Simulation summary

| formula | symmetry | system | method | result | experiment |
|---|---|---|---|---|---|
| orthorhombic Al2InScN4 | Cmmm | - | HSE06 | lattice parameter a 6.140 Å; lattice parameter b 8.690 Å; unit-cell edge length c 3.092 Å; calculated density 5.431 g cm⁻³; avg. NN distance r_NN 2.162 Å; minimum first-shell distance around Al 2.173 Å | - |
| tetragonal TlInSe2 | I4/mcm | - | PBE+D3 | lattice parameter a 8.035 Å; unit-cell edge length c 6.868 Å | a = 8.075 Å |
| tetragonal Ru2SrSiP | I4mm | Cu(Ru) defect, 1 out of 10 | PBEsol | lattice parameter a 4.083 Å; unit-cell edge length c 10.33 Å; mean dopant-site bond length (CN = 4) 2.415 Å; volume change per atom -0.390 % | - |
| tetragonal CuNi4Pt3 | I4/mmm | 10 GPa | PBEsol | lattice parameter a 3.696 Å; unit-cell edge length c 13.95 Å; calculated density 15.40 g cm⁻³; avg. NN distance r_NN 2.526 Å; minimum first-shell distance around Cu 2.514 Å; longest Cu bond length in the first coordination shell 2.613 Å | - |
| cubic SnAu4Sr | F-43m | Li(Au) defect, 1 out of 16 | r²SCAN | lattice parameter a 7.998 Å; mean dopant-site bond length (CN = 6) 2.642 Å; volume change per atom -0.917 % | - |
| tetragonal Zr3Hf4C2N5 | I4mm | - | r²SCAN | lattice parameter a 3.239 Å; unit-cell edge length c 32.15 Å | - |
| FeCoPtAu5 | Pmm2 | - | PBEsol | lattice parameter a 3.862 Å; lattice parameter b 4.033 Å; unit-cell edge length c 7.926 Å; calculated density 17.42 g cm⁻³; avg. NN distance r_NN 2.691 Å | - |
| La2O3 | R-3c | - | HSE06 | lattice parameter a 6.220 Å; unit-cell edge length c 15.72 Å; calculated density 6.163 g cm⁻³; avg. NN distance r_NN 2.394 Å; minimum distance between any two atoms 2.394 Å | La2O3 (hexagonal, P-3m1): density 6.51 g/cm³ (X-ray) |
| cubic perovskite rubidium calcium trifluoride | - | - | BEEF-vdW | lattice parameter a 4.562 Å | a = 4.455 Å |
| CuBiW2O8 | P1 | - | PBEsol | lattice parameter a 5.020 Å; lattice parameter b 6.041 Å; unit-cell edge length c 6.151 Å; calculated density 8.010 g cm⁻³; avg. NN distance r_NN 1.878 Å; minimum first-shell distance around Bi 2.336 Å | a = 6.074, b = 6.083, c = 5.006 Å (crystal structure determination, on the paper's own axes) |
| rhombohedral Ru4WTi3 | R-3m | - | r²SCAN | lattice parameter a 4.345 Å; unit-cell edge length c 21.31 Å; calculated density 10.46 g cm⁻³; avg. NN distance r_NN 2.653 Å; minimum distance between any two atoms 2.647 Å | - |
| orthorhombic PdPtTi2 | Cmmm | - | r²SCAN | lattice parameter a 5.640 Å; lattice parameter b 7.699 Å; unit-cell edge length c 2.814 Å; calculated density 10.79 g cm⁻³; avg. NN distance r_NN 2.770 Å | - |
| AgInGeS4 | I-4 | Zn substituting for In, 1 in 5 | r²SCAN | lattice parameter a 5.913 Å; unit-cell edge length c 9.782 Å; mean dopant-site bond length (CN = 4) 2.334 Å; volume change per atom -1.601 % | - |
| Ge3Si2C | P3m1 | - | r²SCAN | lattice parameter a 3.718 Å; unit-cell edge length c 9.111 Å; calculated density 4.355 g cm⁻³; avg. NN distance r_NN 2.163 Å; minimum first-shell distance around Ge 2.232 Å; longest Ge bond length in the first coordination shell 2.431 Å | - |
| Sn4S5 | I4/m | - | PBEsol | lattice parameter a 8.794 Å; unit-cell edge length c 5.550 Å; calculated density 4.915 g cm⁻³; avg. NN distance r_NN 2.683 Å | - |
| iridarsenite (iridium diarsenide) | P2_1/c | - | AM05 | lattice parameter a 6.048 Å; lattice parameter b 6.066 Å; unit-cell edge length c 6.159 Å; angle β between lattice vectors a and c 113.17 deg | a = 6.055, b = 6.072, c = 6.159 Å (powder, on the paper's own axes) |
| Cr2MoVN4 | P-6m2 | - | r²SCAN | lattice parameter a 2.764 Å; unit-cell edge length c 10.50 Å; calculated density 7.335 g cm⁻³; avg. NN distance r_NN 2.054 Å; minimum first-shell distance around Mo 2.121 Å; longest Mo bond length in the first coordination shell 2.121 Å | - |
| trigonal Al9CuMo2 | P312 | - | r²SCAN | lattice parameter a 4.862 Å; unit-cell edge length c 8.715 Å | - |
| rock-salt yttrium(III) nitride | - | - | HSEsol | lattice parameter a 4.850 Å | a = 4.88 Å (X-ray diffraction) |
| trigonal ZrSeS | P3m1 | - | PBE | lattice parameter a 3.741 Å; unit-cell edge length c 6.880 Å | - |
| NdNi2P2 | I4/mmm | Ca substituting for Nd, 1 in 5 | PBEsol | lattice parameter a 3.863 Å; unit-cell edge length c 9.426 Å; mean dopant-site bond length (CN = 16) 3.006 Å; volume change per atom -0.380 % | - |
| rhombohedral VTiO3 | R3c | - | r²SCAN | lattice parameter a 5.035 Å; unit-cell edge length c 14.04 Å | - |
| monoclinic VNbTi2O8 | P2/m | +0.5% (001) biaxial strain | r²SCAN | lattice parameter a 4.664 Å; lattice parameter b 3.009 Å; unit-cell edge length c 9.276 Å; calculated density 4.689 g cm⁻³; avg. NN distance r_NN 1.927 Å; minimum first-shell distance around V 1.995 Å | - |
| monoclinic PbAg7P3S12 | P2_1/c | - | revPBE+D3 | lattice parameter a 10.653 Å; lattice parameter b 9.583 Å; unit-cell edge length c 20.864 Å; angle β between lattice vectors a and c 118.68 deg | - |